Calculated properties

[r²SCAN] LaNi2Si (space group R-3m, no. 166): Fermi-level density of states = 0.57 per eV per atom
[revPBE+D3] KOs2O6 (space group Fd-3m): longitudinal sound velocity = 6.05 km s⁻¹, transverse sound velocity vt = 3.55 km s⁻¹, ΘD = 478 K; vs observed: Debye temperature 280 K (β-pyrochlore)
[r2SCAN+rVV10] Ca2ZrN2 (space group P-3m1): total magnetic moment per atom = 0.00 Bohr magnetons per atom
[r²SCAN] Ir3PtSn4Sr2 (space group P-4m2, no. 115): total DOS at the Fermi energy calculated with SOC = 0.68 per eV per atom
[HSE06] NdPaO4 (space group R-3m) (remark: 4f levels left out): calculated direct gap Eg^dir = 5.12 eV, calculated band gap in the presence of spin-orbit coupling = 4.75 eV, calculated spin-orbit-corrected direct band-gap energy = 4.85 eV
[r2SCAN+rVV10] cubic CdS(111)A/cubic Mg2Sn(111): work of separation = 1.03 J/m^2, minimum interfacial distance = 2.52 Å, potential step due to the interface dipole = 0.503 eV
[HSE06] amorphous Al2O3, Si on O's site (remark: this method missed its lab check; a learned potential made the glass): std. dev. over sites, vertical level vs. VBM, +1 → +2 = 0.57 eV, std. dev. over sites, vertical level vs. VBM, +1 → 0 = 0.56 eV, std. dev. over sites, vertical level vs. VBM, 0 → +1 = 0.47 eV, std. dev. over sites, vertical level vs. VBM, -1 → 0 = 0.52 eV, std. dev. over sites, vertical level vs. VBM, -2 → -1 = 0.24 eV
[r2SCAN+rVV10] I2Sb2V (space group R-3m, no. 166): density = 5.51 g cm⁻³, ΔE vs. competing phases = 30 meV per atom, cohesive energy = 3.17 eV per atom
[HSE06+SOC] BiMg2SbSr (space group P3m1, no. 156), mobile electrons: 300 K Seebeck coefficient when doped to 1e+18 carriers per cubic centimeter = -507 uV/K, 300 K Seebeck coefficient when doped to 1e+19 carriers per cubic centimeter = -311 uV/K, 300 K Seebeck coefficient when doped to 1e+20 carriers per cubic centimeter = -135 uV/K, 300 K Seebeck coefficient when doped to 1e+21 carriers per cubic centimeter = -33 uV/K
[r²SCAN] CrMgSe2 (space group P4/mmm, no. 123): total magnetic moment per atom = 0.00 Bohr magnetons per atom
[r²SCAN] β-silver aluminium oxide, (010) face, terminated by O over AgAl: ESS − EV (filled surface states) = 0.41 eV, isotropic part of the surface stress tensor (positive for tension) = -0.2 N/m
[AMSET without the carriers' screening of phonons (r2SCAN's bands fitted to HSE06's, with spin-orbit coupling)] bismuth indate (BiInO3) (space group Pna21, no. 33): hole mobility at 600 K (AMSET) = 1 cm²/Vs, (S²σ)_max for hole doping (AMSET, T = 600 K) = 2.8 μW/(cm K²), AMSET-predicted Seebeck coefficient α at nh = 10¹⁹ cm⁻³ and T = 600 K = 596 uV/K, peak p-type ZT at 600 K with an assumed lattice thermal conductivity = 0.16, second-best-axis μp at 600 K computed with AMSET = 0.0 cm²/Vs, 1/τ_POP (holes, pure crystal, 600 K) = 756.4 per ps
[r²SCAN] CoIn2 (space group P-1), (11-1) surface, ending in In over Co: local magnetic moment of the topmost Co atoms = 1.65 Bohr magnetons
[HSE06] AlAs3In3P (space group R3m, no. 160), -3% uniaxial strain parallel to [1-100]: unit-cell parameter a = 4.123 Å, unit-cell edge length c = 41.47 Å, density = 5.016 g cm⁻³, mean nearest-neighbour distance = 2.525 Å, shortest In–neighbor distance in the first coordination shell = 2.542 Å, maximum distance from In to its first-shell neighbors = 2.647 Å
[r²SCAN] Pb2Hf2ZrO8 (space group C2/m) (remark: doubtful): electron effective mass m* = 1.04 mₑ
[HSE06] CoO8P2SrZn (space group P-1, no. 2): size of the largest magnetic moment inside any cobalt atomic sphere = 2.61 Bohr magnetons
[r²SCAN] ZrTaC, (110) film, about 9 Å thick (on the ordered crystal's own axes), with Ge for the outermost C: electron work function = 3.87 eV
[HSE06] CoSiTi (space group P-62m, no. 189), +2.4% uniaxial strain parallel to [11-20] (remark: without LO-TO splitting): ω_max(Γ) = 458 cm⁻¹
[PET-MAD-S 1.6 (machine-learned potential)] AsLiSr (space group P4/nmm, no. 129): ΔEf = -1.21 eV per atom
[r2SCAN with HSE06 band edges] AuLaO (space group P4/nmm, no. 129), H interstitial defect (H_{i}), at the allowed chemical potentials that minimize its formation energy (remark: The perfect crystal gains by a distortion that a defect or a carrier set off in another calculation, so it is probably unstable at 0 K, and these numbers are for the undistorted form): defect formation energy of the +1 charge state for EF at the valence band edge = 0.55 eV, defect formation energy of the 0 charge state for EF at the valence band edge = 0.92 eV, defect formation energy of the -1 charge state for EF at the valence band edge = 1.70 eV
[r²SCAN] VCu (space group P4/nmm): cell volume per atom = 12.6 Å³ per atom
[GGA-PBEsol] rock-salt lead monotelluride, +2.4% uniaxial strain parallel to [111]: cell volume per atom = 33.7 Å³ per atom; vs observed: unstrained PbTe (Fm-3m): volume 33.60 Å³/atom (diffraction)
[r²SCAN] IrZn15 (space group P-6m2), interstitial C: excess volume of the cell with one added C atom over the pristine cell = 12.9 Å³, C-induced change in net cell magnetic moment (one atom added) = 0.00 Bohr magnetons
[r²SCAN] YSc4Al5 (space group P4/mmm), neutral Sc vacancy, site 2g at 0 0 0.21, Sc-rich: formation energy before relaxation = 1.87 eV, change in net magnetic moment = 0.0 Bohr magnetons
[r2SCAN+SOC] N2SeTe2Y4 (space group C2/m, no. 12) (remark: The undoped crystal's own electrons and holes change the coefficient by 10 μV/K or more up to 10¹⁸ per cm³ at 600 K and up to 10¹⁹ at 900 K, and the second set's often at heavier doping and lower temperature too. Those values hang on the gap, and on giving electrons and holes the same relaxation time. r2SCAN usually makes a gap too narrow. HSE06 gives these bands a gap of 1.05 eV): undoped Seebeck coefficient at 600 K in the density-of-states scattering model = 275 uV/K, undoped Seebeck coefficient at 900 K in the density-of-states scattering model = 167 uV/K
[r2SCAN+U] NiRhTeO6 (space group P42nm): average vibrational frequency of the nickel atoms = 244 cm⁻¹, average vibrational frequency of the rhodium atoms = 272 cm⁻¹, average vibrational frequency of the tellurium atoms = 234 cm⁻¹, average vibrational frequency of the oxygen atoms = 469 cm⁻¹
[r2SCAN+U] Ba15EuNi16O32 (space group Pmm2, no. 25): density = 6.11 g cm⁻³, ΔE vs. competing phases = 46 meV per atom
[r2SCAN+rVV10] C6H8I4N4Pb (space group C2/c, no. 15): electron effective mass me* along the a direction = 3.1 mₑ, effective electron mass in the b direction = 7.6 mₑ
[r2SCAN+rVV10] C10H16N2S2 (space group C2/c, no. 15): hole effective mass at 10° from the normal to the bc plane = 4.0 mₑ, mh* along b = 17 mₑ, hole effective mass mh* at 10° from [001] = 31 mₑ
[r²SCAN] BeS4Zn3 (space group R3m, no. 160), at T = 300 K: heat-carrier mean free path (median) = 160 nm, thermal-conductivity-weighted median phonon group velocity = 2.9 km s⁻¹, thermal-conductivity-weighted median phonon lifetime = 50 ps
[r2SCAN+rVV10] Ba4F2Te3 (space group C2/m, no. 12): stiffness matrix element C46 = 2.8 GPa
[GGA-PBE] kosmochlor (CrNaO6Si2): c33 = 267 GPa, c44 = 65.7 GPa, c66 = 90.3 GPa